Calculations on the (10-10) surface of TaMoAs2 (P-3m1) (8.6 Å film) with MS-PBEl (remark: doubtful: it includes the strain energy of another functional's geometry) yield a γ_surf of 1.52 J/m². Calculations on Hf5AgIn4 (#123) with r2SCAN+rVV10 yield a density of electronic states g(E) within roughly 0.2 eV on either side of the Fermi level of 0.558 states/eV per atom. Calculations on Ni8Pd2Cu (P-1) with DFT-r2SCAN yield a ρλ product along the least favorable axis of 10.0 ×10⁻¹⁶ Ω m² and a current spin polarization of 71 %. With DD-PBE0, we obtain for SbO2IF8 (#14) (at 2 GPa) a computed min. direct gap of 7.225 eV. With DFT-HSE06, we obtain for Pt4SeS3 (#115) an E_f of -0.58 eV/atom. With DFT-HSE06, we obtain for Cs2LiIrCl6 (#164) a computed direct band gap of 3.59 eV, a computed Eg (with SOC) of 3.46 eV and a computed direct gap Eg,dir with spin-orbit coupling included of 3.46 eV. With r2SCAN+D4, we obtain for AgI-IV an E_f of -0.28 eV/atom. When AgI (P63mc) is measured, the formation enthalpy is -62 kJ/mol (at 298 K, from a thermochemical table). Calculations on Pd2TeSe6 (#162) with r2SCAN+rVV10 yield a nearest-neighbour Pd–Se distance of 2.56 Å and a nearest-neighbour Te–Se distance of 2.78 Å. With DFT-HSE06, we obtain for Ti3GaC (#221) a density of electronic states g(E) within roughly 0.4 eV on either side of the Fermi level of 0.443 states/eV per atom. Calculations on conduction electrons in CaBi4O9 (#13) with r2SCAN with spin–orbit coupling yield a Seebeck coefficient at 900 K and a carrier concentration of 1e+18 cm⁻³ of -697 uV/K, a Seebeck coefficient at 900 K and a carrier concentration of 1e+19 cm⁻³ of -505 uV/K, a Seebeck coefficient at 900 K and a carrier concentration of 1e+20 cm⁻³ of -311 uV/K and a Seebeck coefficient at 900 K and a carrier concentration of 1e+21 cm⁻³ of -138 uV/K. With DFT-r2SCAN, we obtain for Ra3Ir(CN)3 (#176) an electric field gradient Vzz at Ra of 22.7 ×10²¹ V/m², a (Vxx − Vyy)/Vzz at the Ra site of 0.35, a (Vxx − Vyy)/Vzz at the C site of 0.12, an electric field gradient Vzz at N of -3.29 ×10²¹ V/m² and a (Vxx − Vyy)/Vzz at the N site of 0.91. With DFT-HSE06, we obtain for AgTeF6 (Fm-3m) an E_f of -1.77 eV/atom.